| compound | unit cell volume, lab-measured |
|---|---|
| RuO2 (Pa-3, Z = 4, time-of-flight neutron powder diffraction) | 114.7 Å³, or 9.56 Å³ per atom |
| CaZnF4 (scheelite, I41/a, 24 atoms per cell) | 307.1 Å³, or 12.80 Å³ per atom |
| GaN (cubic, F-43m, 8 atoms per cell, 300 K) | 92.35 Å³, or 11.54 Å³ per atom |
| CuH3C4I2N2 (P212121, 48 atoms per cell, 293 K, diffraction) | 812.5 Å³, or 16.93 Å³ per atom |
| TmRh4Ge2 (Pnma, Z = 4, X-ray diffraction) | 428 Å³, or 15.29 Å³ per atom |
| Yb3Ni7B2 (P63/mmc, 24 atoms per cell, 298 K) | 309.6 Å³, or 12.90 Å³ per atom |
| C5H7NO2 (P-1, Z = 2, 100 K, diffraction) | 266.4 Å³, or 8.88 Å³ per atom |
| Sc2TiIr5B2 (Ti3Co5B2 type, P4/mbm, 20 atoms per cell, 298 K) | 270.1 Å³, or 13.50 Å³ per atom |
| NaLiY2F8 (Cmcm, Z = 4, 293 K, diffraction) | 598.3 Å³, or 12.46 Å³ per atom |
| GdCo3 (PuNi3 type, R-3m, hexagonal axes, 36 atoms per cell) | 539.2 Å³, or 14.98 Å³ per atom |
| Pu3Zn22 (I41/amd, 100 atoms per cell, diffraction) | 1659 Å³, or 16.59 Å³ per atom |
| H2C2O (P-1, Z = 4, 154 K, diffraction) | 210.8 Å³, or 10.54 Å³ per atom |
| Li2Sb (Mg2Ga type, P-62c, Z = 6, X-ray diffraction) | 356.9 Å³, or 19.83 Å³ per atom |
| V2O5 (alpha, orthorhombic layered, Pmmn, 14 atoms per cell, Pmnm setting, X-ray diffraction) | 179.3 Å³, or 12.81 Å³ per atom |
| Nd2O3 (hexagonal, P-3m1, 5 atoms per cell) | 76.97 Å³, or 15.39 Å³ per atom |
| CaO2N6H4 (P21/c, 52 atoms per cell, diffraction) | 536.1 Å³, or 10.31 Å³ per atom |